- ZnAl4 (I4/m), spin-orbit: if heavy: isotropic Eliashberg theory in r2SCAN superconducting temperature by isotropic Eliashberg theory 0.7 K
- Mg$_3$Zr$_2$ (R$\bar{3}$m), +3% biaxial strain in the (0001) plane: r2SCAN meta-GGA (remark: without LO-TO splitting) highest zone-center phonon 246 cm⁻¹
- La$_2$Rh$_4$Sn$_3$Ge (P$\bar{4}$m2): r2SCAN meta-GGA electrons per atom (filled shells, La 5d) 2.0, band centre from the Fermi level (filled shells, La 5d) -2.39 eV, electrons per atom (filled shells, La 4f) 0.2, band centre from the Fermi level (filled shells, La 4f) -1.66 eV, electrons per atom (filled shells, Rh 4d) 8.4, band centre from the Fermi level (filled shells, Rh 4d) -2.45 eV
- Ti$_3$Re$_8$Al (P3m1), on the lattice of Ti3Mn8Al: r2SCAN meta-GGA mean distance to the nearest neighbour 2.435 Å, mean distance from the Re site to its first shell of neighbours 2.528 Å
- PtS (P42/m): HSE06 hybrid DFT calculated band gap 1.25 eV; vs measured: PtS (P42/mmc): band gap 1.4 eV (powder, diffuse reflectance)
- Na$_2$H$_2$ClF$_3$ (Pm): DFT (PBEsol) mean electronic relative permittivity 1.965, long-wavelength refractive index (mean over directions) 1.402
- Sc$_2$BiTe (100) surface (Pbcm): r2SCAN meta-GGA surface energy 0.77 J/m²
- ScZn$_3$ (P6$_3$/mmc): r2SCAN meta-GGA reflectance (450 nm) 53 %, reflectance (550 nm) 60 %, reflectance (633 nm) 63 %, reflectance (650 nm) 64 %
- Nb$_3$Cu$_2$Tl$_2$ (001) surface (P4/mmm), slab: large: r2SCAN meta-GGA adsorption energy of H by r2SCAN 0.34 eV
- Lu$_2$Co(SO$_4$)$_2$(TeO$_3$)$_2$ (P$\bar{1}$), at 300 K: r2SCAN+U frequency below which heat is carried in 100 nm grains (50%) 44 cm-1, frequency below which heat is carried in 100 nm grains (90%) 163 cm-1
- B$_3$N$_2$As (I$\bar{4}$m2), neutral interstitial N (N$_{i}$), 30-atom cell: HSE06 hybrid DFT calculated widest gap near the Fermi level 1.183 eV, calculated gap between filled and empty levels 0.000 eV
- BaSr$_2$MgSi$_2$O$_8$ (P$\bar{3}$m1): r2SCAN meta-GGA highest mode slope 5.7 cm-1/GPa, highest mode Gruneisen parameter 0.62, least Gruneisen parameter of modes from 50 cm-1 0.36, bulk modulus 110 GPa
- Sc$_2$MoIr$_5$B$_2$ (P4/mbm): r2SCAN meta-GGA mean Bader basin volume (Sc) 9.5 Å³, mean Bader basin volume (Mo) 13.4 Å³, mean Bader basin volume (Ir) 18.4 Å³, mean Bader basin volume (B) 6.7 Å³
- CdI2-type palladium ditelluride: r2SCAN meta-GGA resistivity rise at 300 K 0.34 % per K, resistivity at 77 K 4.8 μΩ cm, resistivity of 8nm wire along best of three axes at 300 K 40 μΩ cm, current weighted mean free path at 300 K 6.9 nm, Drude lifetime at 300 K 7.3 fs, electronic thermal conductivity by Wiedemann Franz at 300 K 31 W/(m K)
- Sc$_3$RhCu$_2$ (P$\bar{3}$m1): r2SCAN meta-GGA formation energy -0.55 eV per atom
- Zn4InAs3 (R-3m), holes: r2SCAN with spin–orbit coupling (remark: The undoped crystal's own electrons and holes change the coefficient by 10 μV/K or more up to 10²¹ per cm³ at 300 K, up to 10²¹ at 600 K and up to 10²¹ at 900 K, and the second set's often at heavier doping and lower temperature too. Those values, of which some even have their sign reversed, hang on the overlap, and on giving electrons and holes the same relaxation time. r2SCAN can close a real gap. HSE06 gives these bands no gap) Seebeck coefficient at 300 K (doping 1e+18 per cm³) -6 μV/K, Seebeck coefficient at 300 K (doping 1e+19 per cm³) -6 μV/K, Seebeck coefficient at 300 K (doping 1e+20 per cm³) -5 μV/K
- Y$_2$SiMoO$_8$ (I$\bar{4}$): HISS+SOC calculated band gap 4.40 eV
- BaCo$_2$Sn$_4$O$_{11}$ (C2/c): r2SCAN+U electron effective mass 0.30 electron masses
- SrVZnF$_6$ (P312): DFT (PBEsol) magnetic moment 0.33 μB per atom
- BiCr$_2$GeO$_8$ (Cmmm): r2SCAN meta-GGA mean spins with what they induce (Cr) 2.5 μB
- CaScAg$_2$Pb$_2$ (P$\bar{3}$m1): PET-OMat-S (machine-learned potential) elastic constant C44 18.83 GPa, Poisson's ratio (Hill average) 0.312, longitudinal speed of sound in a polycrystal 3.030 km/s, transverse speed of sound in a polycrystal 1.583 km/s, elastic Debye temperature 180.7 K
- C$_6$H$_{10}$NNaO$_9$S (P$\bar{1}$): r2SCAN+rVV10 mean Bader basin volume (Na) 8.3 Å³, mean Bader basin volume (C) 9.5 Å³, mean Bader basin volume (O) 16.7 Å³, mean Bader basin volume (N) 7.0 Å³, mean Bader basin volume (H) 3.0 Å³, mean Bader basin volume (S) 5.0 Å³
- HgSnS (P3m1): r2SCAN with spin–orbit coupling (remark: The undoped crystal's own electrons and holes change the coefficient by 10 μV/K or more up to 10¹⁹ per cm³ at 600 K and up to 10¹⁹ at 900 K, and the second set's often at heavier doping and lower temperature too. Those values, of which some even have their sign reversed, hang on the gap, and on giving electrons and holes the same relaxation time. r2SCAN usually makes a gap too narrow. HSE06 gives these bands a gap of 0.62 eV) undoped conductivity over relaxation time (300 K) 0.0013 ×10¹⁸ per Ω m s, undoped conductivity over relaxation time (600 K) 0.21 ×10¹⁸ per Ω m s, undoped conductivity over relaxation time (900 K) 1.4 ×10¹⁸ per Ω m s
- beta-Si3N4 (P63/m), B on N's site, site 2c at 1/3 2/3 0.25, in the growth that favours it most: r2SCAN with HSE06 band edges formation energy with Fermi level at valence band top (charge +2) 1.60 eV, formation energy with Fermi level at valence band top (charge +1) 1.98 eV, formation energy with Fermi level at valence band top (charge 0) 2.97 eV, formation energy with Fermi level at valence band top (charge -1) 6.54 eV, formation energy with Fermi level at valence band top (charge -2) 11.47 eV